Calculated properties

[DFT-r2SCAN] Co2Pd3Zn4 (space group I4/mmm, no. 139) (remark: the magnetic order is undecided): largest site-resolved magnetic moment = 1.92 Bohr magnetons, saturation magnetic polarisation Js = 0.35 T, Fermi-level spin polarization magnitude = 27 %, E(lowest non-FM order) − E(FM) = -0.2 meV per magnetic atom
[DFT-r2SCAN] LaCu4GeP2 (space group P4/nmm, no. 129), neutral P vacancy defect, P-rich conditions: unrelaxed E_form = 2.17 eV, net moment change = 0.0 Bohr magnetons
[r2SCAN+rVV10] C18H11BF5NO (space group P-1, no. 2): Vzz(B) = -0.119 ×10²¹ V/m², electric field gradient asymmetry η at the boron nucleus = 0.75, magnitude of e²qQ/h at the B site = 0.117 MHz, frequency of the uppermost B NQR line = 0.064 MHz, Vzz(O) = 13.8 ×10²¹ V/m², electric field gradient asymmetry η at the oxygen nucleus = 0.08
[DFT-r2SCAN] Sc7Pd2Se2(010) surface (space group Imm2, no. 44), Sc-terminated, with Sc and Sc beneath: work function φ = 3.48 eV
[DFT-HSE06] non-crystalline WO (atomic ratio W:O = 25:75), W-site Re (remark: this method failed its lab check; a learned potential made the glass; the carrier often lies away from the defect): standard deviation of the thermodynamic transition level ε(-1/-2) with respect to the VBM, over sites = 0.22 eV, standard deviation of the thermodynamic transition level ε(-2/-3) with respect to the VBM, over sites = 0.16 eV, standard deviation of the thermodynamic transition level ε(0/-2) with respect to the VBM, over sites = 0.26 eV
[DFT-HSE06] rhombohedral KNbO3 (space group R3m, no. 160), uniaxially strained by +1.5% along [1-100], zero transverse strain: theoretical band gap = 3.71 eV
[r2SCAN+rVV10] Cs9InO4 (space group I4/mcm, no. 140): number of electrons in occupied 5p states per Cs atom = 5.9, cesium 5p band centre (filled states only, Fermi level at zero) = -10.55 eV, number of electrons in occupied 5s states per In atom = 0.6, indium 5s band centre (filled states only, Fermi level at zero) = -5.77 eV, number of electrons in occupied 5p states per In atom = 0.9, indium 5p band centre (filled states only, Fermi level at zero) = -4.05 eV
[SevenNet-0 (machine-learned potential)] Co2AgAl3 (space group P3m1): softest optical mode frequency at q = 0 (negative if unstable) = 53.64 1/cm
[Boltzmann equation in r2SCAN] tetragonal zircon BiVO4 (space group I41/amd, no. 141): ratio of coherence conductivity κc to total lattice thermal conductivity κL at 300 K (BTE with the r2SCAN functional) = 23.00 %, ratio of κL in the most conductive direction to that in the least conductive at 300 K (Boltzmann transport, r²SCAN) = 1.56, lowest principal lattice thermal conductivity at 300 K from the phonon Boltzmann equation with r2SCAN force constants = 1.60 W/m-K, average phonon broadening relative to mode frequency at 300 K from the BTE with the r2SCAN functional = 6.50 %, average lattice thermal conductivity at 300 K (r2SCAN) = 1.9 W/m-K; vs experiment: BiVO4 (C2/c): thermal conductivity 1.74 W/(m K) (polycrystal, 96% dense, 295 K, laser flash diffusivity with DSC heat capacity)
[DFT-r2SCAN] Fe4Ir2GaSi (space group P-4m2): absorption cross section per unit volume of a small sphere in water from 400 to 700 nm = 15 μm²/μm³, absorption cross section per unit volume of a small sphere in water from 700 to 1350 nm = 5.5 μm²/μm³
[DFT (LDA)] S (space group Cmme, no. 67), P = 2 GPa: softest optical mode frequency at q = 0 (negative if unstable) = 97.28 1/cm
[DFT-r2SCAN] CuSn(BO3)2 (space group P-1, no. 2): electron DOS mass mde = 20 m0, Nc at 300 K = 2.2e+21 cm^-3, energy separation to the next conduction band of the same spin = 1.86 eV, effective mass (holes) = 7.3 m0, effective hole mass for density of states calculations = 7.2 m0, 300 K effective density of valence-band states NV = 4.9e+20 cm^-3
[DFT-r2SCAN] Li4AuBr5 (space group R3m, no. 160): volumetric mass density = 4.005 g/cc, mean nearest-neighbor separation = 2.529 angstrom, unit-cell edge length a = 4.171 angstrom, lattice parameter c = 51.53 angstrom, mean distance between the gold site and the 4 closest atoms = 2.681 angstrom
[r2SCAN with HSE06 band edges] Cu2CdGeSeS3 (space group Cm), In on Cd's site, in the growth that favours it most: formation energy ΔEf with the Fermi level at the center of the bandgap = 0.38 eV
[DFT-r2SCAN] CaMg2(PO4)2 (space group P-3, no. 147): pressure coefficient of the band gap dE_g/dP = 49.2 meV/GPa, theoretical volume deformation potential of the band gap aV = -4.44 eV, theoretical change in the smallest direct energy gap per unit volumetric strain = -4.44 eV, bulk modulus B = 90.3 GPa
[r2SCAN+SOC] ordered Hf0.5Ti0.5O2 (space group I41/a, no. 88), holes: Seebeck coefficient at 900 K and a carrier concentration of 1e+18 cm⁻³ = 838 μV K⁻¹, Seebeck coefficient at 900 K and a carrier concentration of 1e+19 cm⁻³ = 639 μV K⁻¹, Seebeck coefficient at 900 K and a carrier concentration of 1e+20 cm⁻³ = 442 μV K⁻¹, Seebeck coefficient at 900 K and a carrier concentration of 1e+21 cm⁻³ = 249 μV K⁻¹